Calculated properties

Q: What does r2SCAN meta-GGA give for FeCo2PtB2 (Fmm2)?
A: The a-axis length is 4.491 Å, the lattice constant b is 7.247 Å, the c lattice constant is 7.248 Å, the mass density is 10.99 g/cm^3, the nearest-neighbor distance averaged over all atoms is 2.191 Å and the average nearest-neighbor distance around Pt (CN = 15) is 2.569 Å.

Q: What does HSE06 hybrid DFT give for ordered Ba0.5Sr0.5Se0.75Te0.25 (Pmmm, No. 47) (+2% equibiaxial strain in (001))?
A: The a-axis length is 4.753 Å, the lattice constant b is 6.682 Å, the c lattice constant is 9.218 Å, the mass density is 4.619 g/cm^3, the nearest-neighbor distance averaged over all atoms is 3.277 Å and the minimum first-shell distance around Ba is 3.228 Å.

Task: estimate the r2SCAN meta-GGA result for Si11C (P-4m2).
Answer: a-axis length 3.721 Å and c lattice constant 15.88 Å

Q: What does BEEF-vdW give for HgCl2 (Pnma, No. 62) (remark: it relaxed far from the starting structure)?
A: The a-axis length is 13.357 Å, the lattice constant b is 6.703 Å and the c lattice constant is 4.678 Å.
When it is measured, a = 12.735, b = 5.963, c = 4.325 Å (diffraction, on the paper's own axes).

Q: What does r2SCAN meta-GGA give for C16 Zr2Ni (I4/mcm)?
A: The a-axis length is 6.471 Å, the c lattice constant is 5.245 Å, the mass density is 7.294 g/cm^3, the nearest-neighbor distance averaged over all atoms is 2.708 Å and the average nearest-neighbor distance around Ni (CN = 10) is 2.726 Å.
Measurements on it find a = 6.49, c = 5.252 Å and a density of 7.234 g/cm³ (single crystal, 293 K).

Q: What does r2SCAN0 give for β-Ga2Se3?
A: The a-axis length is 6.699 Å, the lattice constant b is 11.778 Å, the c lattice constant is 6.662 Å and the β angle is 108.56 deg.
Experimentally, it has a = 6.661, b = 11.652, c = 6.649 Å (X-ray powder diffraction, on the paper's own axes).

Task: estimate the r2SCAN meta-GGA result for AlBN2 (P-4m2, No. 115) (pressurized to 2.5 GPa).
Answer: a-axis length 2.789 Å, c lattice constant 8.179 Å, mass density 3.436 g/cm^3, nearest-neighbor distance averaged over all atoms 1.708 Å, minimum first-shell distance around Al 1.824 Å and distance from aluminum to the furthest atom in its first coordination sphere 1.831 Å

Q: What does DFT (PBEsol) give for Rh7Mn (Fm-3m, No. 225)?
A: The a-axis length is 7.533 Å, the mass density is 12.04 g/cm^3 and the nearest-neighbor distance averaged over all atoms is 2.663 Å.